ordered Al0.5In0.5Pt in Cmcm, orthorhombic by r2SCAN+D3(BJ)+SOC → V/N 17.2 Å³/atom
Au2HfS3 in P-1, triclinic by r2SCAN+rVV10 → V/N 21.5 Å³/atom
VNi5 in Cmmm by N12 → V/N 10.7 Å³/atom
Rb3CdCr2Cl9 in P-3m1 by r2SCAN+U+rVV10 → V/N 25.4 Å³/atom
CdBe2S3 in Fdd2 by r2SCAN+rVV10 → V/N 17.4 Å³/atom
RuGe in Pnma, orthorhombic by rev-vdW-DF2 → V/N 15.2 Å³/atom
B2 ScAg in Pm-3m, cubic by MACE-MPA-0 (a learned potential that was trained on PBE), at its own relaxed structure and not DFT's → V/N 20.4 Å³/atom; vs lab value: volume 19.86 Å³/atom (diffraction)
BeB2O4 in Pmn21, orthorhombic by r2SCAN meta-GGA → V/N 7.0 Å³/atom
CaMg5Bi3 in P63/mmc, hexagonal by r2SCAN meta-GGA → V/N 26.5 Å³/atom
SnTiSe4 in P-42c by r2SCAN meta-GGA → V/N 30.1 Å³/atom
In3Ga3Se4Te2 in Cm, monoclinic by r2SCAN+D3(BJ) → V/N 29.1 Å³/atom
ZrPtSSe3 in P3m1, trigonal, +0.75% isotropic strain within the (0001) plane by SCAN+rVV10 → V/N 23.1 Å³/atom
eta-AuSn4 in Ccce by HSE06 hybrid DFT → V/N 25.4 Å³/atom; vs lab value: AuSn4 (Aea2): volume 24.84 Å³/atom (diffraction)
C3H6N8 in P-1, triclinic, external pressure of 1 GPa by PET-OMat-S+D3(BJ) (machine-learned potential) → V/N 8.2 Å³/atom; vs lab value: C3H6N8 (P-1) at ambient pressure: volume 8.57 Å³/atom (150 K, diffraction)
Cs4V2O3S4 in Pnma, orthorhombic by r2SCAN+rVV10 → V/N 27.2 Å³/atom; vs lab value: volume 27.52 Å³/atom (diffraction)
Ba3InSn2O9 in P-3m1 by r2SCAN meta-GGA → V/N 14.6 Å³/atom
Sr2PdZn3Sn4 in P-4m2, tetragonal by r2SCAN meta-GGA → V/N 24.1 Å³/atom
CoNi2Ga in P4/mmm, -1% uniaxial strain along [001] by r2SCAN+rVV10 → V/N 11.2 Å³/atom
Y2Co2Se5 in C2/m, monoclinic by r2SCAN+rVV10 → V/N 25.4 Å³/atom
Ni2InSn2 in P3m1, trigonal by PET-OMat-S (machine-learned potential) → V/N 18.7 Å³/atom
SrCuSn3 in I4mm by r2SCAN meta-GGA → V/N 25.9 Å³/atom
MoMnAs2 in Pmn21, orthorhombic by r2SCAN meta-GGA → V/N 16.1 Å³/atom
Sc2FeCo3 in R-3m, rhombohedral by r2SCAN meta-GGA → V/N 13.9 Å³/atom
CaSO3 in P21/m by r2SCAN meta-GGA → V/N 12.5 Å³/atom